Computed values

1. ordered Sr0.5Ca0.5Te (R-3m, rhombohedral), absolute temperature 300 K: r2SCAN+rVV10 κ_lat 6.8 W/m·K, lattice thermal conductivity without isotope scattering 7.0 W/m·K, κL at 100 nm grain size 4.6 W/m·K, phonon thermal diffusivity 5.8 mm²/s, heat capacity at constant volume (Cv) 1.17 MJ/(m³ K), heat-capacity-weighted anharmonic linewidth-to-frequency ratio in percent 1.1
2. Si62H24N7O7 glass (2.322 g/cc): r2SCAN+rVV10 (remark: a learned potential made the glass) average Born effective charge of H -0.56 e, average Born effective charge of N -3.04 e, average Born effective charge of O -2.47 e, average Born effective charge of Si 0.86 e
3. ZrFe5B2 (Immm): r²SCAN saturation magnetization 1.41 T, spin polarization ratio at the Fermi level 8 %
4. AgBiCr2O8 (P-3m1, trigonal): r²SCAN effective mass of electrons in the (001) plane 2.2 m_e, c-axis electron effective mass 2.2 m_e
5. Li2ThSb2 (P-3m1, trigonal): r2SCAN+rVV10 principal EFG component Vzz at the Li site 0.00 ×10²¹ V/m², principal EFG component Vzz at the Th site 1.23 ×10²¹ V/m², η of the EFG at Th 0.00, magnitude of e²qQ/h at the Th site 92.8 MHz, max. NQR freq. (Th) 27.8 MHz, principal EFG component Vzz at the Sb site 1.17 ×10²¹ V/m²
6. Si33.33O66.67 glass, In(Si), avg. over sites: HSE (remark: this method failed its lab check; a learned potential made the glass; HSE06 spreads holes too much in silica) (0/-) thermodynamic transition level above the valence band edge 1.87 eV, (0/-) thermodynamic transition level below the conduction band edge 5.62 eV
7. pyrite-type SiP2 (Pa-3): r²SCAN interband contribution to ε2 at 0.5 eV 0.79, interband contribution to ε2 at 0.75 eV 0.25, interband contribution to ε2 at 1 eV 0.40, interband contribution to ε2 at 1.25 eV 0.22, interband contribution to ε2 at 1.5 eV 0.38, interband contribution to ε2 at 2 eV 11
8. chalcopyrite BeSnAs2 (I-42d): r²SCAN ΔE_hull 0.0 meV/atom, cohesive energy (E_coh) 3.45 eV atom⁻¹, crystal density 5.18 g/cm^3, ΔEf with SOC -0.251 eV atom⁻¹
9. Sc11Cu4Al9 (Cmmm, orthorhombic): r²SCAN atomic volume 18.3 Å³ per atom
10. wolframite InTaO4, (001) biaxial strain, ε = +0.5%: PET-OMat-S (machine-learned potential) wavenumber of the lowest-lying optical phonon at the Brillouin zone centre (negative if imaginary) 102.6 cm-1
11. iridium (001)/lead tungstate (001): r2SCAN+rVV10 interface distance d_int 1.68 Å
12. Ag7PbP3S12 (P21/c): HSE06+D3 calculated smallest direct band-gap energy Eg,dir 2.69 eV
13. NiPd2Sn4 (C2/m, monoclinic): r²SCAN incompressibility 103 GPa
14. La2Pt4SnSb3 (P-4m2, tetragonal): r²SCAN N(EF) 0.43 per eV per atom
15. Y10Ga3Sb3 (P-62m, hexagonal), (10-11)-oriented surface, terminated by YGa over YSb: r²SCAN work function Φ 3.40 eV
16. Ba3V4O13 (C2/c, monoclinic): r2SCAN+D4 static dielectric constant ε0 9.6; vs expt.: static permittivity 9.6 (polycrystal, microwave dielectric measurement)
17. ScRuSn (Cmcm, orthorhombic): r²SCAN shortest Ru–Sn bond length 2.68 Å, shortest Sc–Ru bond length 2.74 Å
18. Bi4V2O11 (Cm, monoclinic): r²SCAN calculated band gap of the nonpolar reference structure 0.81 eV
19. Sr2P2TeO9 (P-1, triclinic), absolute temperature 300 K: r²SCAN phonon frequency below which 50% of the heat is carried 44 cm-1, phonon frequency below which 90% of the heat is carried 170 cm-1
20. BaSm5Al3Si9ON20 (P1, triclinic): HSE enthalpy of formation -1.48 eV atom⁻¹
21. Zr4IrPd (P4/mcc, tetragonal): r²SCAN Zr 4d PDOS per atom integrated over occupied states 3.0, band center ε_4d − EF of occupied Zr states -1.69 eV, Ir 5d PDOS per atom integrated over occupied states 7.9, band center ε_5d − EF of occupied Ir states -3.44 eV, Pd 4d PDOS per atom integrated over occupied states 9.2, band center ε_4d − EF of occupied Pd states -3.91 eV
22. CaMn2O4 (Pbcm, orthorhombic): DFT-LDA (remark: in its own antiferromagnetic order) net magnetization 0.00 Bohr magnetons per atom
23. SrIr3Si2 (Imma, orthorhombic): r²SCAN elastic constant C44 116 GPa, elastic constant C55 91.2 GPa, elastic constant C66 89.0 GPa
24. ordered Ba0.8Ca0.2Se (R-3m, rhombohedral), absolute temperature 300 K: r2SCAN+rVV10 lattice thermal conductivity (κl) along [100] 4.0 W/m·K, LTC along the b-axis 4.0 W/m·K, lattice thermal conductivity along [001] 3.4 W/m·K